Within r2SCAN, ZnGaAlSe4 [I-4] (at 300 K) is found to have a lattice thermal conductivity (κl) along [100] of 9.6 W/m-K, a κL along b of 9.6 W/m-K and a LTC along the c-axis of 8.4 W/m-K.
Within r2SCAN, CaPtGe2 [Cmcm] is found to have an imaginary part of the interband dielectric function at 0.5 eV of 26, an imaginary part of the interband dielectric function at 0.75 eV of 28, an imaginary part of the interband dielectric function at 1 eV of 30, an imaginary part of the interband dielectric function at 1.25 eV of 26, an imaginary part of the interband dielectric function at 1.5 eV of 22 and an imaginary part of the interband dielectric function at 2 eV of 15.
Within r2SCAN, TaNbCo6 [Fm-3m] is found to have a formation enthalpy of -0.04 eV per atom.
Within r2SCAN, SiO2 [Pnnm] is found to have a minimum Si–O interatomic distance of 1.61 angstrom.
Within r2SCAN+rVV10, NbTeF2 [R-3] (remark: the magnetic order is undecided) is found to have a maximum magnetic moment on an individual atom of 0.06 Bohr magnetons, a magnetization of 0.02 T and a modulus of the electron spin polarization P(EF) of 42 %.
MgPtSe2 [Immm] was studied in r2SCAN+rVV10, where its density of states at the Fermi level equals 0.055 per eV per atom.
Within r2SCAN+rVV10, P4_2/mnm SnO2 (110) covered by Pm-3m ScF3 (110), fit 2 is found to have a work of separation of 1.60 J/m2, a shortest film–substrate distance of 2.01 angstrom and an interface dipole potential of -0.228 eV.
V4C3 [Cmmm] was studied in r2SCAN, where its mean Bader charge on vanadium atoms equals 1.30 e and its mean Bader charge on carbon atoms equals -1.73 e.
Within r2SCAN, Li3WO4 [P-1] is found to have a V/N of 9.0 Å^3/atom.
InGaSe3 [P61] was studied in r2SCAN+rVV10, where its C11 equals 56.6 GPa, its C12 equals 24.9 GPa, its C13 equals 18.9 GPa, its C33 equals 61.4 GPa and its C44 equals 18.7 GPa.
Li2Mn(HPO4)(PO4) [P21] was studied in r2SCAN+U, where its largest sphere-integrated spin magnetisation equals 3.36 Bohr magnetons and its E(best non-AM order) − E(best AM order) equals -1.5 meV per magnetic atom.
tetradymite (Bi2Te2S) was studied in BEEF-vdW, where its V/N equals 34.2 Å^3/atom. Experimentally, it has a volume of 32.48 Å³/atom (diffraction).
NiPd3 [P6_3/mmc] was studied in r2SCAN + spin-orbit coupling, where its orbital magnetic moment of nickel with spins along c equals 0.075 Bohr magnetons, its Ni orbital moment for magnetization along the a axis equals 0.074 Bohr magnetons and its Pd orbital moment for magnetization along the a axis equals 0.030 Bohr magnetons.
Within r2SCAN, Sc3Co6P5 [Pmmn] is found to have a minimum Co–P interatomic distance of 2.17 angstrom and a minimum Sc–P interatomic distance of 2.71 angstrom.
CuBC4N4 [P-43m] (under uniaxial strain of -3% in the [001] direction) was studied in r2SCAN+D4, where its frequency of the lowest Γ-point optical mode (negative values denote imaginary frequencies) equals 74.90 1/cm, its orientationally averaged electronic relative permittivity εr,∞ equals 3.146, its orientationally averaged refractive index in the long-wavelength limit equals 1.774 and its birefringence n∥ − n⊥ relative to the optic axis equals -0.033.
Within r2SCAN, Pt5Au [P4/mmm] is found to have a density of states at the Fermi level of 1.23 per eV per atom.
Within r2SCAN + spin-orbit coupling, LiBr·H2O [Pmma] is found to have a spin splitting ΔEVB of 0.00 meV, a linear-in-k valence-band spin-splitting parameter of 0.00 eV Å, a SOC-induced conduction-band spin splitting of 0.00 meV and a spin-splitting strength α in the conduction band of 0.00 eV Å.
ZrTiZnN [Cmcm] was studied in r2SCAN, where its C11 equals 304 GPa, its C12 equals 101 GPa, its C13 equals 100 GPa, its C22 equals 246 GPa, its C23 equals 82.0 GPa and its C33 equals 359 GPa.
CaInBi4 [Cmcm] was studied in r2SCAN+rVV10, where its average atomic basin volume of calcium from Bader analysis equals 15.6 Å3, its average atomic basin volume of indium from Bader analysis equals 29.2 Å3 and its average atomic basin volume of bismuth from Bader analysis equals 35.9 Å3.
Within PBEsol+DMFT, VMnSe5 [P2_1/m] is found to have a largest long-lived d-shell local moment in the paramagnetic state of 3.169 Bohr magnetons and a largest instantaneous d-electron local moment of 3.401 Bohr magnetons.
C10H16CuIN4S2 [C2/c] was studied in r2SCAN+rVV10, where its density of states effective mass for electrons equals 7.4 m0, its electron effective density of states (Nc) at 300 K equals 5.1e+20 per cm³, its energy offset of the second conduction band from the first equals 0.00 eV, its valence-band hole effective mass equals 2.6 m0, its density-of-states mass md* for holes equals 2.6 m0 and its effective DOS Nv (T = 300 K) equals 1e+20 per cm³.
Within r2SCAN+rVV10, Ag2MnSnSe4 [Pmn2_1] is found to have an Ag root mean square displacement (1D RMSD) at 298 K of 0.211 angstrom, a Mn root mean square displacement (1D RMSD) at 298 K of 0.153 angstrom, a Sn root mean square displacement (1D RMSD) at 298 K of 0.128 angstrom and a Se root mean square displacement (1D RMSD) at 298 K of 0.152 angstrom.
AgMgGaTe3 [Cc] was studied in r2SCAN+rVV10, where its orientation-averaged dn/dp equals -2.35 10⁻³ per GPa, its highest photoelastic stress coefficient equals 52.8 per TPa, its maximum M2 (longitudinal acoustic mode) equals 13.89 10⁻¹⁵ s³/kg and its maximum n⁷p²/(ρv) for Brillouin scattering equals 163 10⁻⁹ m² s/kg.
Hole transport in Ba2Ge5N8 [Pmn2_1] was studied in r2SCAN + spin-orbit coupling, where its Seebeck coefficient α for a doping density of 1e+18/cm³ at 900 K equals 766 μV/K, its Seebeck coefficient α for a doping density of 1e+19/cm³ at 900 K equals 568 μV/K, its Seebeck coefficient α for a doping density of 1e+20/cm³ at 900 K equals 369 μV/K and its Seebeck coefficient α for a doping density of 1e+21/cm³ at 900 K equals 169 μV/K.